Calculated properties

r2SCAN+rVV10 predicts that Rb₃Sm₂TmTe₆ (space group C2/m, No. 12) (remark: 4f levels left out) has an energy above hull of 1 meV/atom and a density of 5.55 g/cm³.

HSE06 hybrid DFT gives BaCaScNbO₆ (space group R3, No. 146) a calculated smallest direct gap of 4.861 eV and a hole mass (harmonic mean over directions) of 3.015 m_e.

r2SCAN+rVV10 gives a neutral tellurium-site vacancy (V_Te) in alpha-MoTe₂ (Te-rich) a unrelaxed formation energy of 3.13 eV and a change of net moment of 0.0 μB.

r2SCAN meta-GGA predicts that BaMgPd₂In₄ (space group Amm2, No. 38) has a volume of 23.6 Å³/atom.

r2SCAN meta-GGA predicts that TiRh₂Al₃ (space group P4/mmm, No. 123) (+0.75% biaxial strain in the (001) plane) has a strain normal to the (001) plane of -0.843 %.

r2SCAN meta-GGA predicts that Mg₄FeRh₅ (space group P4/mmm, No. 123) has an electrons per atom (filled shells, Fe 3d) of 6.4, a band centre from the Fermi level (filled shells, Fe 3d) of -3.72 eV, an electrons per atom (filled shells, Rh 4d) of 8.8 and a band centre from the Fermi level (filled shells, Rh 4d) of -1.98 eV.

r2SCAN+U gives CsZn₂UCl₈ (space group R3̄, No. 148) a distance to the next valence band of its spin of 0.00 eV and a distance to the valence top of the other spin of 2.02 eV.

r2SCAN+rVV10 gives Al(111) on a ZrO₂(100) (polar orthorhombic hafnia type) substrate (remark: this method failed its lab check) a work of separation of 1.39 J/m², a work of adhesion (at most twice the metal's surface energy) of 1.39 J/m² and a contact angle of 69 degrees.

r2SCAN + SOC gives positive charge carriers (holes) in Ba₂Ca₂Bi₂Se (space group I4/mmm, No. 139) (remark: The undoped crystal's own electrons and holes change the coefficient by 10 μV/K or more up to 10¹⁸ per cm³ at 600 K and up to 10¹⁹ at 900 K, and the second set's often at heavier doping and lower temperature too. Those values hang on the gap, and on giving electrons and holes the same relaxation time. r2SCAN usually makes a gap too narrow. HSE06 gives these bands a gap of 0.45 eV) a Seebeck coefficient at 600 K (doping 1e+18 per cm³) of 214 μV/K, a Seebeck coefficient at 600 K (doping 1e+19 per cm³) of 303 μV/K, a Seebeck coefficient at 600 K (doping 1e+20 per cm³) of 136 μV/K and a Seebeck coefficient at 600 K (doping 1e+21 per cm³) of 30 μV/K.

r2SCAN+rVV10 predicts that CsNaAgAs (space group P2₁/m, No. 11) has an electron effective mass of 0.30 m_e.

r2SCAN meta-GGA gives ScPdGa₅ (space group P4/mmm, No. 123) a bulk modulus of 93 GPa.

r2SCAN meta-GGA predicts that Pa₂O₄F (space group R3̄m, No. 166) has a formation energy of -3.90 eV/atom.

r2SCAN+rVV10 gives 1L-GeSe in contact with Pt(100) (remark: the sheet didn't stay whole) a unrelaxed work of separation of 2.69 J/m², a work function of the contact of 5.83 eV and a change of vacuum level on adding the sheet of -1.58 eV.

r2SCAN meta-GGA gives La₂RhPtZn₄ (space group Amm2, No. 38) an elastic constant (C44) of 26.0 GPa, an elastic constant (C55) of 32.6 GPa and an elastic constant (C66) of 60.1 GPa.

DFT (PBEsol) predicts that Ca₄AgAu₂Bi (space group R3̄m, No. 166) has a bulk modulus of 38 GPa.

r2SCAN+U predicts that Na₂Mn(SO₄)₂ (space group C2/c, No. 15) has an elastic constant (C11) of 88.2 GPa, an elastic constant (C12) of 32.7 GPa, an elastic constant (C13) of 28.3 GPa, an elastic constant (C22) of 74.0 GPa, an elastic constant (C23) of 29.0 GPa and an elastic constant (C33) of 82.6 GPa.

WC predicts that Ti₃Ru₂Cu (space group I4/mmm, No. 139) (I4/mmm order with 56% unlike pairs) has a density of states within about 0.4 eV of the Fermi level of 0.715 states/eV per atom.

r2SCAN shifted to the HSE06 gap + SOC gives Sr₈AgBi₅ (space group I4̄, No. 82) a refractive index at 589 nm (across c) of 3.54 and a refractive index at 589 nm (along c) of 3.37.

r2SCAN meta-GGA predicts that Tl3(SeO4)F (space group P-43m) has a mean Bader charge (Tl) of 0.83 e, a mean Bader charge (Se) of 2.92 e, a mean Bader charge (O) of -1.14 e and a mean Bader charge (F) of -0.82 e.

r2SCAN meta-GGA predicts that TiWCo₃Al₃ (space group P4̄m2, No. 115) has a lattice constant a of 3.758 Å and a lattice constant c of 7.694 Å.

r2SCAN+DMFT at 600 K with a fixed double counting gives CaPd₄Si₂ (space group P4₂/mnm, No. 136) a magnetic ions' share of the states at the poorer edge of the gap by DMFT, taken as 0 if there is no gap or a wide band sets it of 0.00 %.

r2SCAN+rVV10 predicts that the (110) facet of MnAu₂Zn (space group Fm3̄m, No. 225) (4.4 Å film) has a density of states within about 0.2 eV of the Fermi level of 0.457 states/eV per atom and a largest spin moment on one atom of 4.451 μB.

r2SCAN with HSE06 band edges gives an antimony-site vacancy (V_Sb) in half-Heusler DyPtSb (remark: further charges may be stable; 4f levels left out) a transition level above valence band (+1/0) of 0.15 eV and a transition level below conduction band (+1/0) of 0.62 eV.

r2SCAN+U+rVV10 gives CuAl₂Cl₈ (space group P2₁/c, No. 14) a Curie temperature of 0.75 K, a mean field temperature of 1.1 K, a Curie Weiss temperature of 1.1 K, a magnon bandwidth of 0.93 meV, a spin wave stiffness of 3.3 meV Å² and an exchange stiffness of 0.00 pJ/m.

r2SCAN+rVV10 predicts that a random alloy of ScSb0.233As0.767 (space group Fm-3m) has a mixing energy of 26.6 meV/atom, an interaction parameter of 0.298 eV per shared site, a density of 5.07 g/cm³ and a volume above Vegard's law of 0.2 %.

r2SCAN meta-GGA gives Zr₈C₃Bi₂N₃ (space group P3̄m1, No. 164) a bulk modulus of 170 GPa.

r2SCAN meta-GGA predicts that PuNi (space group Cmcm, No. 63) has a mean Bader basin volume (Pu) of 22.5 Å³ and a mean Bader basin volume (Ni) of 16.8 Å³.

HSE06 hybrid DFT predicts that TeO3 (space group R-3c) (+3% uniaxial strain along [0001]) has a calculated band gap of 2.62 eV. In experiments on unstrained TeO3 (VF3-type rhombohedral (phase I, beta-TeO3), R-3c), the band gap is 3.25 eV (powder).

r2SCAN meta-GGA predicts that Sc2CSb (space group R-3m) has a width of hyperbolic range of 0.00 eV and a mean interband ε2 from 800 to 2500 nm of 26.

r2SCAN+rVV10 predicts that BaLaCuSe₂S (space group Cmcm, No. 63) has an electron mass (along a) of 0.39 m_e, an electron mass (along b) of 0.68 m_e and an electron mass (along c) of 0.94 m_e.

DFT-LDA predicts that Sn5Ge2Si3 (space group Imm2) (-1.6% biaxial strain in the (100) plane) has a density of states within about 0.2 eV of the Fermi level of 0.128 states/eV per atom, an energy relative to the unstrained cell of 3.849 meV/atom and a mean in-plane stress, positive in tension of -1.403 GPa.

r2SCAN meta-GGA gives Sc₂Cr₂Co₁₅ (space group R3̄m, No. 166) a nearest neighbours (Cr–Cr) of 2.20 Å, a nearest neighbours (Co–Co) of 2.36 Å and a nearest neighbours (Sc–Co) of 2.86 Å.